First-principles data

HfSe5 (space group Cmcm) / r2SCAN+rVV10 / K/μ 2.01 / speed of sound (longitudinal) 2.90 km s⁻¹ / vt 1.59 km s⁻¹ / vm 1.77 km s⁻¹ / Debye temperature (ΘD) 178 K / minimum phonon thermal conductivity 0.39 W/(m K)
Au3Cu7 (space group C2/m, no. 12) / BEEF-vdW / density of states within about 0.2 eV of the Fermi energy 0.276 states/eV per atom
stannite-type Cu2ZnSiS4, Mg replacing Cu (Mg(Cu)), defect formation energy minimized over growth conditions / r2SCAN with HSE06 band edges (remark: further charges may be stable) / ΔEf(q = +1) with the Fermi energy at the VBM -0.12 eV / ΔEf(q = -1) with the Fermi energy at the VBM 4.88 eV
monoclinic ZnAs2 / r2SCAN with spin–orbit coupling (remark: The undoped crystal's own electrons and holes change the coefficient by 10 μV/K or more up to 10¹⁸ per cm³ at 600 K and up to 10¹⁹ at 900 K, and the second set's often at heavier doping and lower temperature too. Those values hang on the gap, and on giving electrons and holes the same relaxation time. r2SCAN usually makes a gap too narrow. HSE06 gives these bands a gap of 0.91 eV) / intrinsic Seebeck coefficient at 300 K -206 μV/K / intrinsic Seebeck coefficient at 600 K -90 μV/K / intrinsic Seebeck coefficient at 900 K -56 μV/K
La2W4SiGe3C2 (space group I4mm, no. 107), uniaxial [110] strain of +0.8% / PET-MAD-S 1.6 (machine-learned potential) / frequency of the lowest Γ-point optical mode (negative values denote imaginary frequencies) 86.89 cm⁻¹
Ag2CuSbS4 (space group I-42m, no. 121), negative charge carriers (e⁻) / HSE06 with spin–orbit coupling / maximum power factor divided by relaxation time at 300 K with a Seebeck coefficient magnitude of at least 100 μV/K 1.5 ×10¹⁰ W/(m K² s) / maximum power factor divided by relaxation time at 600 K with a Seebeck coefficient magnitude of at least 100 μV/K 13 ×10¹⁰ W/(m K² s)
Y3CuGa3Si2 (space group P-62m, no. 189) / r2SCAN / R at λ = 450 nm 57 % / R at λ = 550 nm 51 % / R at λ = 633 nm 55 % / R at λ = 650 nm 56 %
ZrPdZn2 (space group Pmmn, no. 59) / r2SCAN / absorptive part of the interband relative permittivity at 0.5 eV 19 / absorptive part of the interband relative permittivity at 0.75 eV 22 / absorptive part of the interband relative permittivity at 1 eV 28 / absorptive part of the interband relative permittivity at 1.25 eV 29 / absorptive part of the interband relative permittivity at 1.5 eV 23 / absorptive part of the interband relative permittivity at 2 eV 22
Pb2VO(SeO3)3 (space group P21/c) / r2SCAN+U / principal EFG component Vzz at the V site 1.07 ×10²¹ V/m² / V-site field-gradient asymmetry parameter 0.37 / magnitude of the V quadrupole coupling constant 1.34 MHz / highest zero-field quadrupole resonance frequency of the V nuclei 0.284 MHz
ScVTe2O8 (space group P21/c, no. 14) / r2SCAN+rVV10 / atomic volume 13.6 Å3/atom [observed: volume 13.98 Å³/atom (298 K, diffraction)]
TaMo3Se2S6 (space group Pmm2) / r2SCAN+rVV10 / rigidity modulus 35.8 GPa / Young's modulus of elasticity 88.7 GPa / Poisson's ratio (μ) 0.24 / density ρ 5.97 g/cm3 / incompressibility K 42.8 GPa / elastic anisotropy index Aᵁ 5.7
K4CuNp3O12 (space group I4/mmm, no. 139) / r2SCAN / electron band mass 4.50 m0
Ti3PtC (space group Cmcm, no. 63) / r2SCAN / Ti 3d orbital occupancy per atom 2.8 / titanium 3d band centre (filled states only, Fermi level at zero) -2.12 eV / Pt 5d orbital occupancy per atom 8.9 / platinum 5d band centre (filled states only, Fermi level at zero) -4.10 eV / C 2p orbital occupancy per atom 3.4 / carbon 2p band centre (filled states only, Fermi level at zero) -3.41 eV
CaRhPdSn2 (space group P4/nmm, no. 129) / r2SCAN (remark: metallic, and in good metals electrons carry most of the heat) / K/μ 3.13 / speed of sound (longitudinal) 4.25 km s⁻¹ / vt 2.01 km s⁻¹ / vm 2.26 km s⁻¹ / Debye temperature (ΘD) 242 K / minimum phonon thermal conductivity 0.59 W/(m K)
zinc blende InBi / the RPA on formation and cohesion (on r2SCAN's orbitals) / formation energy in the random phase approximation 0.01 eV/atom / RPA cohesive energy 2.49 eV/atom
SrCaZn2 (space group P4/mmm) / r2SCAN / ρλ figure of merit along the worst transport axis 13.2 ×10⁻¹⁶ Ω m²